compound & symmetry & method & remark & magnetic moment [μB/atom] & measured \\
\hline
B-type Sc2O3 & C2/m & r²SCAN & - & 0.00 & - \\
Cu3O12Rh4Y & Im-3, No. 204 & r²SCAN+U & - & 0.30 & - \\
O3Si2 & R-3, No. 148 & r²SCAN+rVV10 & - & 0.00 & - \\
pyrochlore Ho2Mn2O7 & - & r²SCAN & 4f moments left out & 0.55 & saturation moment per atom = 1.218 μB (powder, 5 K, magnetization versus field) \\
zircon-type AsEuO4 & - & r²SCAN & - & 1.00 & - \\
triclinic NiO6V2 & - & r²SCAN+rVV10 & - & 0.00 & - \\
CoHfInPd & F-43m, No. 216 & BEEF-vdW & doubtful & 0.18 & - \\
RaTl2Po2 & R-3m & HSE06+D3 & - & 0.00 & - \\
Co2CuIn & P4/mmm, No. 123 & r²SCAN & - & 0.85 & - \\
CeAuGe & P63mc & r²SCAN & - & 0.00 & - \\
LiSr4BiTe3 & Pnma & r²SCAN+rVV10 & - & 0.00 & - \\
FNPa & R-3m, No. 166 & r²SCAN & - & 0.00 & - \\
Mg2MnTeO6 & R3 & r²SCAN+U & - & 0.00 & - \\
ErNiO2 & R-3m, No. 166 & GGA-PBEsol & not the ground state & 0.50 & - \\
B2Fe5MnW2 & P4/mbm, No. 127 & r²SCAN & - & 0.09 & - \\
C2RuU2 & I4/mmm, No. 139 & r²SCAN & - & 0.00 & - \\
LaSbY & I4/mmm, No. 139 & r²SCAN+rVV10 & - & 0.55 & - \\
Ga2SY4 & C2/m, No. 12 & r²SCAN & - & 0.00 & - \\
Ba2CaMg & Imm2, No. 44 & r²SCAN & - & 0.14 & - \\
Zr2CS2 & P-3m1 & r²SCAN & - & 0.00 & - \\
C2La9Sn3 & P-3m1, No. 164 & r²SCAN & - & 0.12 & - \\
MnO8Zr3 & R-3m, No. 166 & HSE & - & 0.25 & - \\
Au5SrTi3 & C2/m, No. 12 & r²SCAN & - & 0.00 & - \\